DFT results

Sc₄Ru₂PdGa (R-3m) | r²SCAN | spectral reflectance R(λ) at 450 nm: 41 % | spectral reflectance R(λ) at 550 nm: 46 % | spectral reflectance R(λ) at 633 nm: 42 % | spectral reflectance R(λ) at 650 nm: 42 %
Mg3Rh3Sn (R-3m) | r²SCAN | Vzz(Mg): 2.41 ×10²¹ V/m² | electric field gradient asymmetry η at the magnesium nucleus: 0.23 | absolute value of the nuclear quadrupole coupling constant of magnesium: 11.6 MHz | highest zero-field quadrupole resonance frequency of the Mg nuclei: 3.44 MHz | Vzz(Rh): 3.85 ×10²¹ V/m² | electric field gradient asymmetry η at the rhodium nucleus: 0.54
alpha-quartz GeO₂ (P3₁21), +0.75% uniaxial strain along [1-100] | HSE06+BSE | Eb (lowest direct exciton): 0.769 eV | RI at 589 nm (incl. excitons): 1.771; vs observed: unstrained GeO2 (quartz, P3121): refractive index 1.735
Nb₃TeI₇ (P6₃mc) | r2SCAN+rVV10 | NN Nb–Te separation: 2.71 Å | NN Nb–I separation: 2.75 Å
Cs₂NaTlF₆ (Fm-3m) | r²SCAN | hydrostatic pressure coefficient of the energy gap: 51.0 meV/GPa | calculated change in band gap per unit volumetric strain: -2.01 eV | calculated rate of change of the minimum vertical gap with the natural logarithm of volume: -2.01 eV | incompressibility K: 39.4 GPa
Nb₂Re₂S₅Te₃ (P3m1), +2% biaxial strain in the (0001) plane, other dimensions held | HSE06+D3(BJ) | N(E) within ~0.4 eV of EF: 0.400 states/eV per atom
SrHfO₃ (010)/RuAl (100) stack | r2SCAN+rVV10 (remark: an idealized interface; this method failed its lab check) | clamped-ion inverse interface capacitance: -1.9 m²/F | EOT increase with ions held fixed: -0.7 Å
Rb₃Pa₂UAs₆ (C2/m) | r2SCAN+rVV10 | local magnetic moment on Pa: -0.09 μ_B | local magnetic moment on U: 1.57 μ_B
Hg₃Se₂Cl₂ (I2₁3), Cr_{Hg} | r2SCAN+rVV10 with HSE06 band edges (remark: further charges may be stable) | N_unpaired (q = +1): 3
Ba₂PdF₆ (100)/Si (100) stack | r2SCAN+rVV10 | shortest distance across the interface: 1.63 Å
Ni₃TeO₆ (R3) | GW (G₀W₀@r2SCAN) | calculated Eg^dir: 2.82 eV | quasiparticle residue at the top of the valence band: 0.69 | renormalisation factor Z at the conduction-band minimum: 0.80; vs observed: band gap 2.6 eV (single crystal, optical transmittance)
alpha-NaVO₃ (C2/c) | Boltzmann equation in r2SCAN | wave-like tunneling fraction of the lattice thermal conductivity at room temperature from the Boltzmann transport equation with r2SCAN: 33.05 % | r2SCAN Boltzmann-transport lattice thermal conductivity anisotropy (highest/lowest direction) at room temperature: 2.71 | lowest directional κL at room temperature (r2SCAN): 0.98 W/(m·K) | mean relative spectral width of the phonon modes at room temperature from Boltzmann transport theory at the r²SCAN level: 7.73 % | orientation-averaged phonon thermal conductivity at room temperature from r²SCAN Boltzmann transport calculations: 1.55 W/(m·K)
Ni3Sn-type LaAl3 (P63/mmc) | r²SCAN (remark: metallic, and in good metals electrons carry most of the heat) | electronic thermal conductivity from the Wiedemann–Franz law at room temperature: 29 W/(m·K) | K/G: 1.56 | longitudinal wave velocity: 5.45 km s⁻¹ | shear-wave speed cs: 3.20 km s⁻¹ | Debye velocity: 3.55 km s⁻¹ | Debye temperature TD: 375 K | minimal lattice thermal conductivity (k_min): 0.83 W/(m·K)
Al₅PAs₄ (Imm2) | r²SCAN | crystal density: 3.457 g/cm³ | average nearest-neighbor distance: 2.424 Å | cell parameter a: 3.986 Å | cell length b: 19.92 Å | c: 5.631 Å | average nearest-neighbor distance at the 4-coordinate Al site: 2.440 Å
TiPd₂Al₃ (P4/mmm) | r²SCAN | crystal density: 6.36 g/cm³ | energy relative to competing phases: 29 meV atom⁻¹ | cohesive energy: 4.69 eV/atom | DOS at EF: 0.38 per eV per atom
MgSbS₂Cl (C2/m) | RS-DDH | calculated band gap: 2.99 eV